With r2SCAN fit to orders, Monte Carlo, we obtain for PdHgRb2F6 in P21/c, No. 14 (transition: Néel) a Néel temperature by the fit to orders of 73 K. With r2SCAN+U fit to orders, Monte Carlo, we obtain for BaMn2O3 in Immm a Néel temperature by the fit to orders of 130 K. Measurements on it find a Néel temperature of 184 K (from the heat capacity, on a single crystal). Calculations on MnBaO2 in P21/c, No. 14 (transition: Néel) with r2SCAN+U fit to orders, Monte Carlo yield a Néel temperature by the fit to orders of 244 K. With r2SCAN+rVV10 fit to orders, Monte Carlo, we obtain for NiMg3S4 in Pm-3m, No. 221 (transition: Néel) a Néel temperature by the fit to orders of 659 K. Calculations on α-Fe2O3 in R-3c (transition: Néel) with r2SCAN+U fit to orders, Monte Carlo yield a Néel temperature by the fit to orders of 785 K. As measured, Fe2O3 (R-3c) has a Néel temperature of 950 K (α, to weak ferromagnet). With r2SCAN+U+rVV10 fit to orders, Monte Carlo, we obtain for MnNiRb2Cl6 in P4/mmm, No. 123 a Néel temperature by the fit to orders of 231 K. Calculations on Mn2F5 in C2/c, No. 15 with r2SCAN+U fit to orders, Monte Carlo yield a Néel temperature by the fit to orders of 105 K. Experiment gives Mn2F5 (phase not stated) a Néel temperature of 54 K (magnetic measurements).